## wurtzite AlN in P63mc, no. 186, +2.4% (0001) biaxial strain
HSE06 hybrid DFT results
calculated E_gap: 4.97 eV
experiment: unstrained AlN (adamantine, P63mc): band gap 6.2 eV (300 K)

## gamma-Mg2GeO4, +2.25% (001) biaxial strain
HSE06@PBE results
calculated E_gap: 4.90 eV
experiment: Mg2GeO4 (spinel, Fd-3m): optical gap 5.1 eV (film, spectroscopic ellipsometry)

## rhombohedral La2CoNi in R3m, no. 160
WC results
calculated E_gap: 0.00 eV

## wurtzite GaSb, (10-10) face, 14.9 Å thick film
DFT (PBEsol) results
calculated E_gap: 0.38 eV
experiment: GaSb (P63mc): band gap 0.84 eV (nanostructure, monochromated valence EELS onset)